First-principles data

CdCu2SiSe2S2 (space group C2), nitrogen at the selenium position / r2SCAN with HSE06 band edges (remark: further charges may be stable) / ZPL of the conduction-band-to-defect transition (initial charge state 0): 1.41 eV / Franck–Condon relaxation energy on electron trapping by the 0 charge state: 0.16 eV / average vibrational quantum for electron capture by a centre of charge 0: 42 meV / configuration-coordinate crossing-point barrier for electron capture by the 0 charge state: 2.50 eV / E_em (radiative e⁻ capture, initial charge 0): 1.25 eV / free-to-bound emission linewidth at 300 K (electron capture in charge state 0): 0.23 eV
Bi3AsTe3 (space group P2_1/m) / r2SCAN+rVV10 / E_f: -0.1 eV/atom
Mg7La2 (space group R-3m) / r2SCAN / imaginary part of the interband dielectric function at 0.5 eV: 82 / imaginary part of the interband dielectric function at 0.75 eV: 62 / imaginary part of the interband dielectric function at 1 eV: 38 / imaginary part of the interband dielectric function at 1.25 eV: 31 / imaginary part of the interband dielectric function at 1.5 eV: 29 / imaginary part of the interband dielectric function at 2 eV: 17
Ir3Fe2 (space group R-3m) / r2SCAN / ratio of absorption cross-section to particle volume for a small sphere suspended in water at wavelengths of 400 to 700 nm: 10 μm²/μm³ / ratio of absorption cross-section to particle volume for a small sphere suspended in water at wavelengths of 700 to 1350 nm: 2.4 μm²/μm³
C14H14BrNO5 (space group P2_1) / r2SCAN+rVV10 / calculated bandgap energy: 2.0 eV
Heusler Pd2LiGe (space group Fm-3m) / LDA / cell parameter a: 5.926 Å; vs expt.: a = 6.008 Å (Heusler L21, 300 K, powder XRD)
χ-phase Re24Hf5 / r2SCAN / Fermi-level density of states g(E_F) in the presence of SOC: 0.73 per eV per atom
In3Pt2La (space group P6/mmm) / r2SCAN / wavelength at the reflectance minimum: 480 nm / reflectance R(λ_dip): 39 %
VZrTbO6 (space group P-1) / r2SCAN / density ρ: 5.65 g cm⁻³ / formation energy with respect to competing phases: 57 meV/atom
KGdS2O8 (space group P-1) / r2SCAN / Curie-Weiss temperature θ_CW: -0.33 K
ZnAuCuNi (space group Pmmm) / r2SCAN / ratio of absorption cross-section to particle volume for a small sphere suspended in water at wavelengths of 400 to 700 nm: 15 μm²/μm³ / ratio of absorption cross-section to particle volume for a small sphere suspended in water at wavelengths of 700 to 1350 nm: 4.5 μm²/μm³
Cu2Pt3Ni (space group P4/mmm) / r2SCAN / absolute value of the nuclear quadrupole coupling constant of copper: 2.80 MHz / frequency of the uppermost Cu NQR line: 1.40 MHz
Ni17O24 (space group P2/m) / r2SCAN+U / density ρ: 5.60 g cm⁻³ / formation energy with respect to competing phases: 45 meV/atom
CaGeF6 (space group R-3) / r2SCAN + SOC / spin-splitting energy ΔE (VB): 0.00 meV / VB spin-splitting coefficient α: 0.00 eV Å / CB spin splitting: 0.00 meV / conduction-band spin-splitting coefficient α: 0.00 eV Å
UYCs2Se4 (space group P2/m) / r2SCAN+rVV10 / Cs 5p PDOS per atom integrated over occupied states: 6.0 / occupied Cs 5p band centre relative to the VBM: -10.21 eV / Y 4d PDOS per atom integrated over occupied states: 1.7 / U 6d PDOS per atom integrated over occupied states: 2.0 / U 5f PDOS per atom integrated over occupied states: 3.2 / occupied U 5f band centre relative to the VBM: -0.37 eV
ZrSeS/tungsten disulfide heterobilayer / r2SCAN+rVV10 / adhesion energy: 15.6 meV Å⁻² / van der Waals gap: 3.36 Å / interfacial dipole shift: 0.0690 eV
Cu13Pd2 (space group P-1) / r2SCAN / Fermi-level DOS projected onto Pd 4d orbitals (per eV per Pd atom): 0.29 / Fermi-level DOS projected onto Cu 3d orbitals (per eV per Cu atom): 0.11
SnIn2HgBr4 (space group C2/m) / r2SCAN+rVV10 / hole effective mass along b: 0.26 m0 / hole eff. mass (14° from [10−1]): 0.60 m0 / hole eff. mass (6° from [101]): 2.8 m0
stannite-type GaZn2CuSe4, selenium monovacancy / HSE06 / transition level (2+/0) above E_v: 0.64 eV / transition level (2+/0) below E_c: 1.16 eV
chalcopyrite SnCdAs2 / r2SCAN+rVV10 / first-neighbor distance r(Sn–As): 2.61 Å / first-neighbor distance r(Cd–As): 2.64 Å
cobalt(10-11) (P6_3/mmc)/Cu2HgSiTe4(110) (I-42m) junction / r2SCAN+rVV10 / minimum distance across the interface d_min: 2.45 Å / interface dipole (ID): 0.03 eV
ZnCl2 (space group I-42d) / r2SCAN+rVV10 / incompressibility: 17 GPa; vs expt.: ZnCl2 (phase not stated): bulk modulus 15.1 GPa (low-pressure phase)
Ag2SeO4 (space group Fddd), mobile holes (h⁺) / r2SCAN + SOC (remark: The undoped crystal's own electrons and holes change the coefficient by 10 μV/K or more up to 10¹⁸ per cm³ at 600 K and up to 10¹⁹ at 900 K, and the second set's often at heavier doping and lower temperature too. Those values, of which some even have their sign reversed, hang on the gap, and on giving electrons and holes the same relaxation time. r2SCAN usually makes a gap too narrow. HSE06 gives these bands a gap of 2.16 eV) / thermopower S with 1e+18 carriers/cm³ at 300 K: 769 uV/K / thermopower S with 1e+19 carriers/cm³ at 300 K: 570 uV/K / thermopower S with 1e+20 carriers/cm³ at 300 K: 372 uV/K / thermopower S with 1e+21 carriers/cm³ at 300 K: 177 uV/K
amorphous silicon oxynitride (SiO0.511N0.992) / r2SCAN+rVV10 (remark: a learned potential made the glass) / Cahill-Pohl minimum thermal conductivity at 300 K: 1.5 W/mK / high-temperature limit of the Cahill-Pohl minimum thermal conductivity: 2.2 W/mK / longitudinal elastic wave speed: 9.15 km s⁻¹ / S-wave velocity: 5.32 km s⁻¹
TiNiTeO6 (space group P4_2nm) / Slack's formula on r2SCAN+U's elastic constants / lattice thermal conductivity estimated with the Slack equation at 300 K: 9.5 W/mK
SrMg2SnSi (space group I4mm), (100) surface, 6.9 Å film / r2SCAN+D3(BJ)-ATM+SOC / density of states within about 0.2 eV of the Fermi energy: 0.490 states/eV per atom
scheelite ZrGeO4, +0.75% biaxial strain in the (001) plane / PET-MAD-S 1.6 (machine-learned potential) / V/N: 11 A^3/atom; vs expt.: unstrained ZrGeO4 (I41/a): volume 10.41 Å³/atom (diffraction)
C8H10BaN2O7 (space group C2/c), (110) slab, outermost layer H, subsurface BaHO, from the bulk band edges / HSE06 / surface EA: 0.9 eV
CuPtLaCa (space group P3m1) / r2SCAN / V/N: 25 A^3/atom
Ta2TiGe6, (001) surface slab, about 14 Å thick ({0001} on the underlying hexagonal axes) / PBEsol / cell parameter a: 4.905 Å / b lattice parameter: 8.520 Å / average nearest-neighbour interatomic distance: 2.616 Å / vertical distance between the top and bottom atoms: 11.54 Å
AlSr3N3 (space group P6_3/m) / HSE06 / calculated E_g^dir: 1.40 eV / calculated band gap with SOC: 1.37 eV
half-Heusler IrHfSb / r2SCAN / frequency ω of the strongest infrared-active mode: 175 cm-1 / integrated intensity of the strongest infrared absorption band: 447 km/mol / total integrated IR intensity: 631 km/mol / max. polar LO freq.: 204 cm-1